Compound & Space group & Case & measured & Functional & Remark & Result \\
\hline
monoclinic MnS$_6$Ti$_2$ & C2/m & - & - & PBEsol+DMFT & - & largest lasting moment of a d shell in the paramagnet 2.948 μB; largest instantaneous moment of a d shell 3.212 μB \\
B2 GaRh & - & - & formation enthalpy -146.4 kJ/mol (powder, high-temperature direct synthesis calorimetry) & PBEsol & - & formation energy -0.7 eV per atom \\
orthorhombic Hf$_3$NP & Cmcm & - & - & r²SCAN & - & shear modulus 120 GPa; Young's modulus 298 GPa; Poisson ratio 0.24; density 12.6 g/cm³; hydrostatic bulk modulus 193 GPa; universal anisotropy index 0.25 \\
AgCO2N3 & Pbcm & - & - & r2SCAN shifted to the HSE06 gap & - & refractive index at long wavelengths 1.85; electronic permittivity 3.42; refractive index at 589 nm 1.90; birefringence at long wavelengths 0.526; birefringence at 589 nm 0.572; Abbe number 22 \\
trigonal ordered W$_{0.25}$Mo$_{0.75}$Te$_{0.5}$SeS$_{0.5}$ & P3m1 & - & - & r2SCAN+rVV10 & - & calculated band gap with spin-orbit coupling 0.00 eV \\
KCrSeTe & R3m & - & - & PBEsol & - & net magnetic moment 0.8 μB per atom \\
CuRhF6 & R-3 & - & - & GW (G₀W₀@HSE06) & - & distance between the two spins' valence tops 0.27 eV; quasiparticle weight at valence top 0.61; quasiparticle weight at conduction bottom 0.55 \\
hexagonal GdPdSn & P-62m & - & - & PBEsol & - & largest spin moment on one atom 7.002 μB \\
AgSb4Se7 & P-3m1 & - & - & r2SCAN+rVV10 & - & bulk modulus 39 GPa \\
rhombohedral Al$_3$CuTi$_2$ & R-3m & +1.5% biaxial strain in the (11-20) plane & - & HSE06 & - & density of states within about 0.2 eV of the Fermi level 0.239 states/eV per atom; spin polarisation near the Fermi level -61.36 %; largest spin moment on one atom 0.874 μB; energy relative to the unstrained cell 5.845 meV/atom; mean in-plane stress, positive in tension 3.989 GPa \\
TaPtZn2 & P4mm & (110) surface, 6.0 Å film & - & vdW-DF3-opt1 & doubtful: it includes the strain energy of another functional's geometry & surface energy 2.0 J/m² \\
tetragonal tungsten(VI) oxide & P-42$_1$m & -2.25% biaxial strain in the (100) plane & unstrained WO3 (P21/c): smallest direct gap 3.5 eV (direct optical gap, photoelectrochemical) & rVV10 & doubtful: the cells may differ in a second way, such as a distortion that only some of them made, so their differences needn't come from the stated change & calculated smallest direct gap 1.593 eV \\
N & C2221 & at 1 GPa & - & r2SCAN+D3(BJ) & - & lowest optical phonon at the zone centre (negative if imaginary) 59.50 cm⁻¹ \\
orthorhombic Au$_5$CuPd & Cmmm & - & - & r²SCAN & - & permittivity at 633 nm (ε1) -8.6; permittivity at 633 nm (ε2) 13 \\
BiSn3S6 & P21/m & - & - & r2SCAN+rVV10 & - & volume 24 Å³ per atom \\
Ga2TeS4 & I4/m & at 600 K & - & r2SCAN+rVV10 & - & median free path (heat carriers) 33 nm; median speed (heat carriers) 2.3 km/s; median lifetime (heat carriers) 12 ps \\